Simulation summary

compound	symmetry	system	experiment	theory	remark	result
SrMgZn2Ga	Imm2	-	-	r2SCAN meta-GGA	-	bulk modulus 49 GPa
Mg5Pt4Ga	P4/mmm	-	-	r2SCAN meta-GGA	elastically unstable	elastic constant (C11) 78.6 GPa; elastic constant (C12) 147 GPa; elastic constant (C13) 95.0 GPa; elastic constant (C33) 121 GPa; elastic constant (C44) 76.3 GPa; elastic constant (C66) 77.2 GPa
Li4NpS5	I4/m	-	-	r2SCAN meta-GGA	-	volume 18.1 Å³/atom
Ca2Au2Zn	Immm	-	-	r2SCAN meta-GGA	-	nearest neighbours (Au–Zn) 2.68 Å; nearest neighbours (Ca–Au) 3.10 Å
BaCu5ZnP2	P4/mmm	-	-	r2SCAN meta-GGA	-	electrons per atom (filled shells, P 3p) 4.5; band centre from the Fermi level (filled shells, P 3p) -3.60 eV
InGa2Al3P6	R3	-	-	MS1	-	calculated smallest direct gap 2.116 eV
Sc2Pd3Ga2	C2/m	-	-	r2SCAN meta-GGA	-	interband ε2 (3 eV) 14; interband ε2 (5 eV) 8.5
Sr2CuMnO3S	P4/nmm	-	ordered moment = 2.83 μB (for Mn, neutron powder diffraction)	r2SCAN meta-GGA	-	site moments (Mn) 3.23 μB
interface between W5Si3 and Ge (111)	-	-	-	r2SCAN meta-GGA	-	interface energy 1.38 J/m²
Hg3ZnTe4	I-42m	(102) surface	-	r2SCAN meta-GGA	-	surface energy 0.19 J/m2
Sc2BiSbO8	Immm	-	-	r2SCAN meta-GGA	-	hole mass (harmonic mean over directions) 1.639 m_e; shear modulus (Hill average) 87.79 GPa; Young's modulus (Hill average) 226.4 GPa; energy of mixing from ScBiO4 and ScSbO4 in the Cmmm structure 1.768 meV/atom; Poisson's ratio (Hill average) 0.289; longitudinal speed of sound in a polycrystal 6.940 km/s
La3MgIn12	P4/mmm	-	-	r2SCAN meta-GGA	-	absorption of a small sphere in water (400 to 700 nm) 12 μm²/μm³; absorption of a small sphere in water (700 to 1350 nm) 2.5 μm²/μm³
SmCrS3	Pnma	-	-	r2SCAN meta-GGA	4f levels left out	energy above hull 0.0 meV/atom; density 5.29 g/cm³; net moment without 4f moments 0.00 μB per formula unit
Ba2WO3F4	Cc	F antisite on the O site, Wyckoff 4a (0.06, 0.41, 0.18), at the chemical potential limit that most favors the defect	-	r²SCAN with HSE06 band edges	-	formation energy with Fermi level in mid gap -0.98 eV
CaGe2O5	Pbam	Cu at the Ge position (5-fold site), 1-in-8 replacement	-	PBEsol+SOC	-	net spin moment of the cell 1 μB; largest spin moment on one atom 0.511 μB; largest orbital moment on one atom, in size 0.009 μB
Sr2ZnS3	Pnma	-	-	G0W0 with spin-orbit coupling	-	calculated band gap 4.08 eV
EuB6	Pm-3m	-	-	DFT-LDA	-	energy of formation -0.49 eV/atom
Mg3Pd4Ga	I4/mmm	(001) face, terminated by half a layer of Mg, with 2 Pd beneath	-	r2SCAN meta-GGA	-	tensile surface stress averaged over directions 1.8 N/m
CuAl (10-1) [C2/m]/SrO (100) [Fm-3m] stack	-	-	-	r²SCAN+rVV10	-	shortest distance across 1.85 Å; interface dipole 2.99 eV
Y2Pt3AgSn4	P-4m2	-	-	r2SCAN meta-GGA	-	permittivity at 633 nm (ε1) 1.5; permittivity at 633 nm (ε2) 16
Ni2B	I4/mcm	-	formation enthalpy = -63.8 kJ/mol (tetragonal, 298 K)	AM05	-	energy of formation -0.37 eV/atom
beta-MoO3	P2_1/c	-	-	r2SCAN meta-GGA	-	mean on site force constant (Mo) 744 N/m; mean on site force constant (O) 266 N/m
CdIn4P4Se	R3m	P vacancy, site 3a at 0 0 0.05, in the growth that favours it most	-	r²SCAN+rVV10 with HSE06 band edges	further charges may be stable	formation energy with Fermi level in mid gap 1.58 eV
Cu2HgSiSe2Te2	C2	Br at the Te position, 1-in-8 replacement	-	MACE-MPA-0 (machine-learned potential)	-	substitution energy -0.14 eV